Calculated properties

Li2Ge2Se3 (space group C2/m) by PET-MAD-S 1.6 (machine-learned potential) -> bulk modulus 25 GPa
Zn2SrRb2S4 (space group C2/m), on the lattice of Rb2CaZn2S4 by SevenNet-0 (machine-learned potential) -> bulk modulus 33 GPa
C6H4N6O8Pb3 (space group C2/c) by r2SCAN+rVV10 -> bulk modulus 36 GPa
ZnZrNb2O8 (space group P2) by r2SCAN meta-GGA -> bulk modulus 166 GPa
AgSr2Ge2 (space group C2/m) by r2SCAN meta-GGA -> bulk modulus 42 GPa
Bi2PtPd3 (space group Immm) by r2SCAN meta-GGA -> bulk modulus 122 GPa
K2Pd(CN)4 (space group P21/c) by r2SCAN meta-GGA -> bulk modulus 15 GPa
SnCuNiLi (space group F-43m) by r2SCAN+rVV10 -> bulk modulus 110 GPa
β-GaS (space group P6_3/mmc) by r2SCAN+rVV10 -> bulk modulus 36 GPa; vs expt.: bulk modulus 37 GPa
RbY2CuS4 (space group Cmcm) by r2SCAN meta-GGA -> bulk modulus 58 GPa
AlGa2PSb2 (space group P3m1) by HSE06 hybrid DFT -> bulk modulus 61 GPa
hcp Mg by r2SCAN, Reuss's bound at 300 K -> bulk modulus 37 GPa; vs expt.: bulk modulus 36.8 GPa (hcp, powder, 300 K, energy-dispersive synchrotron XRD)
Au2Mg (space group Cmcm) by r2SCAN+rVV10 -> bulk modulus 118 GPa
In2Ca2SrBa (space group P-3m1) by r2SCAN meta-GGA -> bulk modulus 20 GPa
CrZn2SbO6 (space group P2_1/m) by r2SCAN+U -> bulk modulus 202 GPa
TiSr3Ge2O9 (space group P-3m1) by r2SCAN meta-GGA -> bulk modulus 193 GPa
Hg6TlSe4Br5 (space group I4/m) by r2SCAN+rVV10 -> bulk modulus 26 GPa
DyVO4 (space group I41/amd) by PBE+U -> bulk modulus 129 GPa; vs expt.: bulk modulus 118 GPa (powder, high-pressure X-ray diffraction in boron nitride)
Ni12Ga3As (space group P4/mmm) by r2SCAN meta-GGA -> bulk modulus 204 GPa
Sc2Ni2O7 (space group Fd-3m) by r2SCAN+U -> bulk modulus 232 GPa
rutile NiF2 (space group P42/mnm) by optB86b-vdW -> bulk modulus 118 GPa; vs expt.: bulk modulus 119.75 GPa (298 K, isothermal)
Y13Co2 (space group P-1) by r2SCAN meta-GGA -> bulk modulus 39 GPa
SrCaGe4 (space group Immm) by r2SCAN meta-GGA -> bulk modulus 48 GPa
half-Heusler TiIrSb (space group F-43m) by PET-OMAD-S (machine-learned potential) -> bulk modulus 178 GPa